Within r²SCAN, 99Ru Mössbauer spectroscopy of RuCa$_6$O$_8$ (Fm$\bar{3}$m) is found to have an isomer shift (IS) at the Ru site relative to Ru metal of -0.34 mm/s, a Ru quadrupole coupling constant of 1.32 mm/s, a principal EFG component V$_{zz}$ at the Ru site of 17.1 ×10²¹ V/m² and an EFG asymmetry parameter η at the Ru site of 0.00. Within r²SCAN+U shifted to the HSE06 gap, AlFeLi$_4$O$_6$ (C2) is found to have a static refractive index n(0) of 2.32, an ε$_{inf}$ of 5.38, an index of refraction at 589 nm of 2.56, a zero-frequency electronic birefringence Δn(0) of 0.172, a Δn at 589 nm of 0.242 and an Abbe number V$_d$ of 5.7. Within r²SCAN, SnAl$_2$Y (P4/mmm) is found to have an optical absorption per unit volume of a small spherical particle in water between 400 and 700 nm of 12 μm²/μm³ and an optical absorption per unit volume of a small spherical particle in water between 700 and 1350 nm of 4.1 μm²/μm³. Al4Sb3As (R-3m) was studied in r²SCAN+SOC, where its DOS near E$_F$ (about ±0.2 eV) equals 0.404 states/eV per atom. Al$_5$Ni$_2$Zr (I4/mmm) was studied in r²SCAN, where its average volume per atom equals 14.5 Å³ per atom. Within r²SCAN with HSE06 band edges, a Ho dopant on a Ca site (HoCa) in dmitryivanovite (Al$_2$CaO$_4$) (site 4e at 0.47 0.24 0.15) (remark: further charges may be stable) is found to have an unpaired electron count excluding 4f shells at charge +1 of 0.00 and an unpaired electron count excluding 4f shells at charge 0 of 1. Mg2PtZn (Cmcm) was studied in r²SCAN, where its density of electronic states at ε$_F$ equals 0.34 per eV per atom. A Rb vacancy defect (VRb) in NaCl-type RbH was studied in HSE, where its (-/+) transition level above the valence band equals 2.06 eV and its (-/+) transition level below the conduction band equals 1.85 eV. AuPt$_4$Y$_2$Si$_3$ (P$\bar{4}$m2) was studied in r²SCAN, where its reflectance at a wavelength of 450 nm equals 37 %, its reflectance at a wavelength of 550 nm equals 42 %, its reflectance at a wavelength of 633 nm equals 55 % and its reflectance at a wavelength of 650 nm equals 58 %. K2SrCuCl5 (Cmc21) was studied in HSE, where its calculated energy band gap equals 4.05 eV. Within r²SCAN, H as an interstitial at the interface of MoSi2(110) on Si(111) (1.95×10¹⁴ per cm²) (remark: an idealized interface; this method failed its lab check) is found to have a ΔΦ$_{Bn}$ (doped − undoped) of -0.18 eV. Within vdW-DF-cx, γ′-AlNi$_3$ is found to have a G (polycrystalline average) of 94.4 GPa, an effective isotropic Young modulus Y of 244 GPa, an isotropic Poisson ratio ν of 0.295, an elastic stiffness constant C$_{11}$ of 268 GPa, an elastic stiffness constant C$_{12}$ of 164 GPa and an elastic stiffness constant C$_{13}$ of 164 GPa. Experiment gives it a shear modulus of 77 GPa (γ', polycrystalline average), a Young's modulus of 203.1 GPa (L1_2), a Poisson's ratio of 0.308 (γ', polycrystalline average), a C11 of 224 GPa (single crystal) and a C12 of 149 GPa. CsGaCl4 (Pnma) was studied in r²SCAN+rVV10, where its elastic constant C$_{44}$ equals 3.9 GPa, its elastic constant C$_{55}$ equals 8.2 GPa and its elastic constant C$_{66}$ equals 1.3 GPa. Within r²SCAN+rVV10, LaAtBr (Cmcm) is found to have an imaginary part of the dielectric constant due to interband transitions at 3 eV of 0.76 and an imaginary part of the dielectric constant due to interband transitions at 5 eV of 5.3. Within PET-OMat-S (machine-learned potential), TaIr (Pnma) (remark: without LO-TO splitting) is found to have a highest Γ-point phonon frequency of 190 cm⁻¹. Al$_2$Ge$_4$O$_9$ (R3) (start: r²SCAN, carriers: holes) was studied in G₀W₀@r²SCAN, where its minimum directional hole effective mass (G₀W₀) equals 0.29 m₀, its G₀W₀ quasiparticle hole mass in the direction of largest mass equals 1.36 m₀, its assured DOS mass m$_d$* for holes from G₀W₀ equals 0.77 m₀, its G₀W₀ valence-band complexity factor equals 1.4 and its assured Fermi surface complexity factor for holes from G0W0 equals 1.4. Hole-type charge carriers in TiGaLaO$_5$ (C2/c) was studied in HSE06 with spin–orbit coupling, where its maximum PF/τ at 300 K equals 19 ×10¹⁰ W/(m K² s), its maximum PF/τ at 600 K equals 37 ×10¹⁰ W/(m K² s) and its maximum PF/τ at 900 K equals 43 ×10¹⁰ W/(m K² s). Within r²SCAN, Zr$_2$ThGeO$_8$ (C2) is found to have a calculated direct band gap of 4.90 eV. Within HSE, interstitial H in Mg5CdO6 (C2/m) is found to have a (-/+) transition level above the valence band of 3.97 eV and a (-/+) transition level below the conduction band of 0.59 eV. Ni$_2$ScY (P4/mmm) was studied in r²SCAN, where its bare conduction-electron plasma energy E$_p$ equals 5.87 eV, its lowest principal unscreened plasma frequency equals 5.81 eV, its energy of the lowest-lying plasmon equals 12.64 eV, its quasi-static Q$_{LSPR}$ (−ε$_1$/ε$_2$) at 633 nm equals 0.13, its solar absorptance of an opaque sample equals 41 % and its light transmittance τ$_v$ of a 10 nm layer equals 40 %. Within r²SCAN+D3(BJ), Al$_2$Zn$_2$Se$_3$Te$_2$ (P$\bar{3}$m1) is found to have an average volume per atom of 24.8 Å³ per atom. Within r²SCAN, IrY$_2$Ge$_2$ (C2/m) is found to have a heat of formation of -1.02 eV atom⁻¹. LiCmTi$_2$O$_6$ (Pmc2$_1$) was studied in r²SCAN, where its heat of formation equals -3.29 eV atom⁻¹. Within r²SCAN, Cs2Cd2SSe2 (C2/m) (+2% biaxial strain in the (100) plane) is found to have a frequency of the lowest Γ-point optical mode (negative values denote imaginary frequencies) of 29.59 cm⁻¹. Sn$_4$Cr (Im$\bar{3}$m) (on the lattice of CrAl4) was studied in HSE, where its frequency of the lowest Γ-point optical mode (negative values denote imaginary frequencies) equals -76.34 cm⁻¹. Within r²SCAN with spin–orbit coupling, hole-type charge carriers in Al$_2$BaO$_4$ (Ama2) is found to have a thermopower at 900 K for a doping level of 1e+18 cm⁻³ of 781 uV/K, a thermopower at 900 K for a doping level of 1e+19 cm⁻³ of 583 uV/K, a thermopower at 900 K for a doping level of 1e+20 cm⁻³ of 386 uV/K and a thermopower at 900 K for a doping level of 1e+21 cm⁻³ of 200 uV/K. Hf2Fe2Ir2GaAl (P-4m2) was studied in r²SCAN, where its shortest Hf–Ir bond length equals 2.65 Å, its shortest Ir–Al bond length equals 2.65 Å, its shortest Hf–Fe bond length equals 2.66 Å and its shortest Fe–Ga bond length equals 2.67 Å. Within r²SCAN, BiAg$_2$LaO$_2$S$_2$ (P4mm) is found to have an electron occupation of the 6s subshell per bismuth atom of 1.8, a bismuth 6s band centre (filled states only, valence band top at zero) of -9.25 eV, an electron occupation of the 6p subshell per bismuth atom of 1.4, a bismuth 6p band centre (filled states only, valence band top at zero) of -4.16 eV, an electron occupation of the 2p subshell per oxygen atom of 4.8 and an oxygen 2p band centre (filled states only, valence band top at zero) of -3.14 eV. Cu5Ge2 (R-3m) was studied in r²SCAN, where its imaginary part of the dielectric constant due to interband transitions at 3 eV equals 14 and its imaginary part of the dielectric constant due to interband transitions at 5 eV equals 7.0. delafossite AgInO2 (R-3m) was studied in HSE, where its calculated energy band gap equals 1.64 eV. In experiments on AgInO2 (R-3m), the band gap is 2.1 eV (3-layer polytype, powder, diffuse reflectance). Within r²SCAN+rVV10, GaI$_3$ (P2$_1$/c) is found to have an energy above the ground-state hull of 0.0 meV per atom, a cohesive energy per atom of 2.39 eV atom⁻¹, a ρ$_{calc}$ of 4.65 g/cm³ and a spin-orbit-corrected formation energy per atom of -0.531 eV atom⁻¹. In experiments on GaI3 (P21/c), the density is 4.5 g/cm³ (monoclinic, 298 K) and the formation enthalpy is -239 kJ/mol (at 298 K). In experiments on GaI3 (phase not stated), the cohesive energy is 2.15 eV per atom (heats of formation). Within r²SCAN, Zn$_3$LaP$_3$ (P6$_3$/m) is found to have an electron occupation of the 5d subshell per lanthanum atom of 2.0, an electron occupation of the 4f subshell per lanthanum atom of 0.3, a lanthanum 4f band centre (filled states only, valence band top at zero) of -1.90 eV, an electron occupation of the 3d subshell per zinc atom of 10, a zinc 3d band centre (filled states only, valence band top at zero) of -7.35 eV and an electron occupation of the 3p subshell per phosphorus atom of 4.4.